GGA-PBE gives ScNiZn intermetallic in Pnma, #62 a compression modulus of 103 GPa.
r²SCAN predicts that SrLu2O4 (strontium lutetium oxide) in Fd-3m, #227 has a D_calc of 7.46 g/cm³, a decomposition energy ΔEd (compound minus competing phases) of 38 meV/atom and an atomization energy per atom of 6.67 eV per atom.
r²SCAN gives Ca2CdP2 (calcium cadmium phosphide) in Cmc2_1, #36 a smallest principal effective mass of holes of 0.24 m_0, a maximum eigenvalue of the hole effective-mass tensor of 1.55 m_0, a m*_DOS,h of 0.63 m_0, a splitting between the top two valence bands at the VBM of 0.15 eV, a smallest energy separation to the next band among states near the valence band maximum of 0.09 eV and an abs(Ev↑ − Ev↓) of 0.00 eV.
r²SCAN gives EuRh2Ge2 (europium rhodium germanide) in I4/mmm, #139 a D_calc of 9.11 g/cm³, a decomposition energy ΔEd (compound minus competing phases) of -113 meV/atom, an atomization energy per atom of 5.06 eV per atom and an electronic density of states at the Fermi level N(EF) of 0.49 per eV per atom.
GGA-PBEsol gives B2 CuY a compression modulus of 78 GPa. In the lab, it shows a bulk modulus of 70.1 GPa (single crystal, from measured single-crystal elastic constants).
G0W0 from r2SCAN predicts that AuBrI3Li in Pc, #7 (start: r²SCAN) has a minimum direct band gap Eg (G0W0 on r2SCAN) of 1.73 eV and a G₀W₀/r²SCAN gap difference Eg(direct) − Eg(fundamental) of 0.18 eV.
r2SCAN+U predicts that FeCrF6 (iron chromium fluoride) in Fm-3m, #225 has a D_calc of 3.28 g/cm³.
GGA-PBEsol gives zinc blende SeZn a compression modulus of 65 GPa. Experiment gives it a bulk modulus of 62.4 GPa (zincblende).
r²SCAN gives TaVC2 (tantalum vanadium carbide) in P-3m1, #164 a compression modulus of 295 GPa.
RPBE predicts that C15 Mo2Zr in Fd-3m, #227 has a D(E) averaged from about 0.2 eV below to about 0.2 eV above EF of 0.544 states/eV per atom.
r2SCAN+rVV10 gives HfS2 (hafnium sulfide) in P6_3mc, #186 a volume of 23 A^3/atom.
MACE-MPA-0 (machine-learned potential) predicts that HfO6PbSrTi in Pmmm, #47 has a lowest optical phonon frequency at Γ (imaginary shown as negative) of -240.9 cm^-1.